Compound	Symmetry	Method	Remark	Result	measured
BiNaK2Br6	P2_1/c	DFT-HSE06	-	calculated least direct gap 4.32 eV; calculated band gap with spin-orbit coupling 3.28 eV; calculated least direct gap with spin-orbit coupling 3.30 eV	-
ordered CaTe0.25S0.75	P2_1/m	DFT-HSE06	-	calculated least direct gap 2.22 eV; calculated band gap with spin-orbit coupling 2.12 eV	-
VU3Li3Se8	R-3m	DFT-HSE06	-	calculated least direct gap 0.81 eV	-
VAlMgO4	Cmcm	DFT-HSE06	-	calculated least direct gap 3.45 eV	-
CuPt-ordered InGaP2	R3m	DFT-r2SCAN	-	calculated least direct gap 1.09 eV	band gap = 1.85 eV (CuPt-ordered, 298 K, ordered alloy, smallest gap observed)
pyrochlore bismuth stannate	Fd-3m	DFT-HSE06	-	calculated least direct gap 4.23 eV	-
SrCuSb	I41md	DFT-HSE06	-	calculated least direct gap 0.60 eV; calculated band gap with spin-orbit coupling 0.23 eV; calculated least direct gap with spin-orbit coupling 0.59 eV	-
TiAg2Cs2S4	P4_2/mcm	DFT-HSE06	-	calculated least direct gap 2.88 eV	-
AlFe3Mg11Ag11O3F39	P1	DFT-HSE06	-	calculated least direct gap 2.39 eV	-
Mg7SCl12	R-3	DFT-HSE06	-	calculated least direct gap 6.14 eV; calculated band gap with spin-orbit coupling 6.13 eV	-
PbNb2O6 (lead metaniobate)	C2/c	DFT-HSE06	-	calculated least direct gap 4.01 eV; calculated band gap with spin-orbit coupling 3.94 eV	-
V2O5 (vanadium pentoxide)	Pnma	DFT-HSE06	-	calculated least direct gap 3.21 eV	V2O5 (Pmmn): smallest direct gap = 2.3 eV (powder, diffuse reflectance)
Tl2CuRhF6	Fm-3m	DFT-HSE06	-	calculated least direct gap 1.74 eV; calculated band gap with spin-orbit coupling 1.42 eV; calculated least direct gap with spin-orbit coupling 1.70 eV	-
CaEuBr4	P2/m	DFT-HSE06	-	calculated least direct gap 3.34 eV	-
TmGdCl6	C2	DFT-HSE06	4f levels left out	calculated least direct gap 5.94 eV	-
Am3FeO6	Cmc2_1	DFT-HSE06	-	calculated least direct gap 2.16 eV	-
Gd2BaO4	Pnma	DFT-HSE06	-	calculated least direct gap 4.68 eV; calculated band gap with spin-orbit coupling 4.66 eV	-
Nb4Ca2NaRbO13	P4/mmm	DFT-HSE06	-	calculated least direct gap 3.65 eV; calculated band gap with spin-orbit coupling 3.01 eV	-
AlZnSbTe	R3m	DFT-HSE06	-	calculated least direct gap 2.05 eV; calculated band gap with spin-orbit coupling 1.81 eV; calculated least direct gap with spin-orbit coupling 1.81 eV	-
Cs2Ge3Br8	C2/m	DFT-HSE06	-	calculated least direct gap 3.50 eV; calculated band gap with spin-orbit coupling 3.40 eV	-
Sr2ZnP2	I4/mmm	DFT-HSE06	-	calculated least direct gap 1.62 eV	-
InBr2Cl	C2	DFT-HSE06	-	calculated least direct gap 4.04 eV; calculated band gap with spin-orbit coupling 3.82 eV	-
ordered Mg0.75Zn0.25O	Pm-3m	DFT-HSE06	-	calculated least direct gap 5.33 eV	-
K2SBr6	Fm-3m	DFT-HSE06	-	calculated least direct gap 2.29 eV; calculated band gap with spin-orbit coupling 1.82 eV	-